DFT results

BaIr2Sb2 [C2/c]; r2SCAN+rVV10; volume per atom: 24.8 A^3/atom
rhombohedral SrAg2Ga [R-3m]; PBEsol; volume per atom: 23.7 A^3/atom
monoclinic BiCu3SnS4 [Pm]; r2SCAN+rVV10; volume per atom: 20.7 A^3/atom
Ba2PtF6 [I4/mmm]; PBEsol; volume per atom: 15.9 A^3/atom
LuFe2GeC [Cmcm]; r²SCAN; volume per atom: 13.7 A^3/atom
tetragonal IrSe2 [P4_2/mnm]; optB88-vdW; volume per atom: 21.5 A^3/atom; vs experiment: IrSe2 (Pnma): volume 19.35 Å³/atom (diffraction)
K2Ag2SnSe4 [P2/c]; r2SCAN+rVV10; volume per atom: 27.5 A^3/atom; vs experiment: volume 27.74 Å³/atom (diffraction)
hexagonal Ni2Ge [P6_3/mmc], biaxially strained by +2% in the (0001) plane; HSE06; volume per atom: 11.7 A^3/atom
monoclinic Cs2Au2Tl [C2/c]; r²SCAN; volume per atom: 36.5 A^3/atom
tetragonal Pd2AuZn3 [P4/mmm], P = 2.5 GPa; OFR2; volume per atom: 14.1 A^3/atom
trigonal ordered TiS1.25Te0.75 [P3m1]; rVV10; volume per atom: 22.9 A^3/atom
Sr3Ge2P4 [P21/c]; r2SCAN+rVV10; volume per atom: 25.2 A^3/atom; vs experiment: volume 25.29 Å³/atom (diffraction)
rhombohedral Cr3Mo3Si2 [R-3], 2/2 superlattice; mBEEF; volume per atom: 12.7 A^3/atom
tetragonal HfTa3C2N2 [P4/mmm]; PBEsol; volume per atom: 10.9 A^3/atom
monoclinic AlB8 [Pm]; r²SCAN; volume per atom: 7.9 A^3/atom
hexagonal Pt2Ta9S6 [P-62m]; r²SCAN; volume per atom: 18.8 A^3/atom
tetragonal Ag2InBS4 [I-4]; HSE06; volume per atom: 20.2 A^3/atom
monoclinic LiSbO2 [C2/c]; r2SCAN+D4; volume per atom: 15.2 A^3/atom
hexagonal Sc3NiCu2Al3 [P-62m]; r²SCAN; volume per atom: 16.2 A^3/atom
Ca2RhGa3 [R-3m]; r²SCAN; volume per atom: 18.9 A^3/atom
monoclinic K2BaCd2Te4 [C2/m]; r2SCAN+rVV10; volume per atom: 37.5 A^3/atom
tetragonal ZrPd2Au [I4/mmm], P = 10 GPa; PBEsol; volume per atom: 15.6 A^3/atom
triclinic SnF3 [P-1]; r2SCAN+rVV10; volume per atom: 14.6 A^3/atom
monoclinic ZnIrCl6 [C2]; r2SCAN+rVV10; volume per atom: 22.4 A^3/atom